Calculated properties

formula	symmetry	functional	result	experiment
Fe(BF4)F	C2/c	HSE06	calculated energy gap 4.7 eV	-
MgAg6Al5	Cmmm	r²SCAN	Fermi-level density of states 0.28 per eV per atom	-
LaGaSe2	R-3m	HSE06	calculated minimum vertical gap between the valence and conduction bands 2.12 eV	-
berthierite (FeSb2S4)	-	rev-vdW-DF2	E_f -0.3 eV atom⁻¹	formation enthalpy = -256.2 kJ/mol (298.15 K, critical compilation of equilibrium and calorimetric data)
AcNp2F11	Ibam	r²SCAN+U	E above hull 41 meV/atom; volumetric mass density 5.69 g/cm^3	-
SrAu2	I41/amd	r²SCAN	nearest-neighbour spacing d(Au–Au) 2.70 Å; shortest Sr–Au bond length 3.30 Å	-
GdFe2Ge2	I4/mmm	r²SCAN	rigidity modulus 60.2 GPa; modulus of elasticity 153 GPa; Poisson coefficient 0.27; volumetric mass density 8.14 g/cm^3; bulk modulus of elasticity 112 GPa; universal anisotropy 0.25	-
ordered Hf0.875Zr0.125O2	I-4m2	r²SCAN	effective mass of holes in the a–b plane 2.3 m₀; m*h,∥c 1.6 m₀	-